| compound | space group | case | method | remark | result | measured |
|---|---|---|---|---|---|---|
| TiZrTe₆ | P1̄, no. 2 | - | HSE06+D3(BJ) | - | volume 26 Å³/atom | - |
| AuAgBaSiTe₄ | C2, no. 5 | electrons | r²SCAN + spin-orbit coupling | The undoped crystal's own electrons and holes change the coefficient by 10 μV/K or more up to 10¹⁸ per cm³ at 300 K, up to 10¹⁹ at 600 K and up to 10²⁰ at 900 K, and the second set's often at heavier doping and lower temperature too. Those values, of which some even have their sign reversed, hang on the gap, and on giving electrons and holes the same relaxation time. r2SCAN usually makes a gap too narrow. HSE06 gives these bands a gap of 0.44 eV | Seebeck coefficient at 300 K (doping 1e+18 per cm³) -408 μV/K; Seebeck coefficient at 300 K (doping 1e+19 per cm³) -241 μV/K; Seebeck coefficient at 300 K (doping 1e+20 per cm³) -86 μV/K | - |
| Fe₃MgC | R3̄m, no. 166 | O on the C site (OC), substitution level 1/7 | HSEsol | - | net spin moment of the cell 54.5 μB; largest spin moment on one atom 2.725 μB | - |
| Ca3AgBi3 | C2/m | - | r²SCAN+rVV10 | - | states at the Fermi level 0.090 per eV per atom | - |
| Cr2SiO6 | Pnnm | - | r²SCAN+U | - | resistivity times mean free path along worst axis 279 ×10⁻¹⁶ Ω m²; spin polarisation of current 100 % | - |
| FeRh6Al | C2/m | - | r²SCAN | - | bulk modulus 242 GPa | - |
| SnIn₂CaTe₄ | P2/m, no. 10 | - | r²SCAN+rVV10 | - | energy of formation -0.7 eV/atom | - |
| VSn₂Br₆ | P2₁/c, no. 14 | - | r²SCAN+U+rVV10 | - | electrons per atom (filled shells, Sn 5s) 1.9; band centre from the valence band top (filled shells, Sn 5s) -5.62 eV; electrons per atom (filled shells, Sn 5p) 1.5; electrons per atom (filled shells, V 3d) 3.7; band centre from the valence band top (filled shells, V 3d) -0.85 eV; electrons per atom (filled shells, Br 4p) 5.4 | - |
| SiP₂O₆F₂ | P3̄, no. 147 | - | LDA | - | mean electron mass 0.90 m_e | - |
| MnCd₃Te₄ | Pmm2, no. 25 | - | derived from Berry phases under strain for piezoelectricity (r²SCAN+rVV10, with PBEsol+U's ε∞) | - | sensing figure of a clamped film 1.1 GV/m | - |
| CaY2Ge4O12 | Cmme | at 600 K | r²SCAN | - | median free path (heat carriers) 11 nm; median speed (heat carriers) 3.0 km/s; median lifetime (heat carriers) 3.5 ps | - |
| Al₄Ba₃O₉ | P1̄, no. 2 | at T = 300 K | r²SCAN | - | median free path (heat carriers) 44 nm; median speed (heat carriers) 2.4 km/s; median lifetime (heat carriers) 16 ps | - |
| Rb2SnSe2O8 | R-3m | - | GW (G0W0@HSE06) | - | calculated band gap 5.8 eV | - |
| NpPaNaSe₄ | Imma, no. 74 | - | r²SCAN+rVV10 | - | calculated band gap 0.5 eV | - |
| GaPSe4 | I-4 | at 600 K | r²SCAN+rVV10 | - | frequency below which heat is carried (50%) 37 cm-1; frequency below which heat is carried (90%) 85 cm-1 | - |
| In₃CuP₂Te₂ | P4̄m2, no. 115 | Te-on-P antisite (TeP), at the chemical potential limit most favorable to the defect | r²SCAN+rVV10 with HSE06 band edges | - | formation energy with Fermi level at valence band top (charge +1) 0.04 eV; formation energy with Fermi level at valence band top (charge 0) 0.84 eV | - |
| GaAl₂InAs₂Sb₂ | Cm, no. 8 | - | PET-MAD-S 1.6 (machine-learned potential) | - | volume 27 Å³/atom | - |
| Sc₂FeCuO₆ | Amm2, no. 38 | - | r²SCAN+U | - | calculated band gap 0.4 eV | - |
| tetragonal SnK₂Cl₆ | - | - | r²SCAN+rVV10 | - | calculated band gap 3.2 eV | - |
| YbPd2Si2 | I4/mmm | (001) surface, ending in half a plane of Yb over Si | r²SCAN | - | work function 2.8 eV | - |
| HfSc₃N₄ | Cmmm, no. 65 | wavelength: 633, thickness: 10 | r²SCAN | - | least plasma energy over polarisations 5.05 eV; ratio of the second-greatest to the greatest of the three principal plasma energies 1; width of the clear window above the lowest plasmon 0.86 eV; reflectance at 633 nm 1 %; plasmonic quality −ε1/ε2 at 633 nm 0.00; lightness L* 34 | - |
| In₄IrY | Pmma, no. 51 | - | r²SCAN | - | mean Bader charge (Y) 1.61 e; mean Bader charge (Ir) -1.50 e; mean Bader charge (In) -0.03 e | - |
| Ti₂FeO₅ | Cmcm, no. 63 | at T = 600 K | r²SCAN+U | - | lattice thermal conductivity (a) 4.4 W/(m K); lattice thermal conductivity (b) 4.0 W/(m K); lattice thermal conductivity (c) 3.8 W/(m K) | - |
| GaAl3As2P2 | Pm | -4.5% uniaxial strain along [010] | r²SCAN | - | volume 21 Å³/atom | - |
| LiMgPdSn-type AlCoFeTi | - | - | r²SCAN | - | electronic permittivity 35.6; ionic permittivity 17.4; refractive index 5.97; birefringence 0.000; reflectance below the gap 0.508; electronic polarisability 10.5 Å³ per formula unit | - |
| BaTlKF₆ | P3̄1c, no. 163 | - | HSE | - | calculated band gap 5.8 eV | - |
| Ga₂Ag₂Se₃S | C2, no. 5 | - | HSE06 + spin-orbit coupling | - | undoped conductivity over relaxation time (900 K) 0.00023 ×10¹⁸ per Ω m s | - |
| In₂Hg₅S₈ | I4̄m2, no. 119 | - | r²SCAN+rVV10 | - | energy of formation -0.4 eV/atom | - |
| tantalum dioxide (100)/molybdenum diselenide (0001) interface | - | - | r²SCAN+rVV10 | this method failed a lab check: work of separation | work of separation 0.29 J/m² | - |
| Sn₂Zn₂La | Cmcm, no. 63 | - | r²SCAN | - | field gradient Vzz (La) 2.09 ×10²¹ V/m²; field gradient's asymmetry (La) 0.07; quadrupole coupling size (La) 10.4 MHz; highest NQR line (La) 2.23 MHz | - |
| perovskite RuPbO₃ | Pnma, no. 62 | - | r²SCAN | - | electrons per atom (filled shells, O 2p) 4.9; band centre from the Fermi level (filled shells, O 2p) -4.49 eV | - |
| VFe₂Si | Fm3̄m, no. 225 | - | r²SCAN | - | volume 11 Å³/atom | volume 11.15 Å³/atom (diffraction) |